Measurements on unstrained SiC (24-layer polytype, R3m) find a volume of 10.37 Å³/atom (diffraction). Calculations on SiC in P3m1, No. 156 ([1-100] axis strained uniaxially by +1%) with DFT-PBEsol yield a volume of 11 Å³ per atom. In the lab, LaZn (Pm-3m) shows a volume of 26.37 Å³/atom (diffraction). Calculations on LaZn in Pm-3m with DFT-PBEsol yield a volume of 25 Å³ per atom. With DFT-PBE, we obtain for NaPb<sub>2</sub>Sn intermetallic in P4/mmm, No. 123 a volume of 29 Å³ per atom. With PET-OMAD-S (machine-learned potential), we obtain for Cs<sub>4</sub>Cl<sub>3</sub>F in Pm-3m, No. 221 a volume of 38 Å³ per atom. With DFT-r2SCAN, we obtain for the sodium lutetium silicide NaLuSi in F-43m, No. 216 a volume of 26 Å³ per atom. With DFT-r2SCAN, we obtain for LaCsGeTe<sub>4</sub> in P2<sub>1</sub>, No. 4 a volume of 41 Å³ per atom. Calculations on Co<sub>2</sub>P<sub>3</sub>O<sub>10</sub> in P2<sub>1</sub>, No. 4 with r²SCAN+U yield a volume of 11 Å³ per atom. Calculations on KHf<sub>3</sub>Pd<sub>5</sub> intermetallic in P4/nmm, No. 129 with r²SCAN+rVV10 yield a volume of 20 Å³ per atom. With DFT-r2SCAN, we obtain for LaMnAgGe2 in I-4m2 a volume of 20 Å³ per atom. Experiment gives K2CrO4 (Pnma) a volume of 16.84 Å³/atom (diffraction). Calculations on the potassium chromium oxide K<sub>2</sub>CrO<sub>4</sub> in Pnma, No. 62 with r²SCAN+rVV10 yield a volume of 16 Å³ per atom. With DFT-r2SCAN, we obtain for the nickel copper aluminum silicide NiCuAl<sub>2</sub>Si<sub>2</sub> in P-4m2, No. 115 a volume of 14 Å³ per atom. With vdW-DF-C09, we obtain for HfSiC<sub>2</sub> in P-4m2, No. 115 (biaxially strained by -0.75% in the (001) plane) a volume of 13 Å³ per atom. In the lab, CaC2 (P-1) at ambient pressure shows a volume of 16.32 Å³/atom (diffraction). With r²SCAN+D3(BJ), we obtain for CaC<sub>2</sub>-I (at a pressure of 10 GPa) a volume of 14 Å³ per atom. With AM05, we obtain for the zirconium hafnium carbide ZrHfC<sub>2</sub> in P-6m2, No. 187 a volume of 15 Å³ per atom. Calculations on RhTaO4 in I41md with DFT-r2SCAN yield a volume of 11 Å³ per atom. With DFT-PBE, we obtain for Lu<sub>3</sub>HfIr<sub>4</sub> intermetallic in Im-3m, No. 229 a volume of 19 Å³ per atom.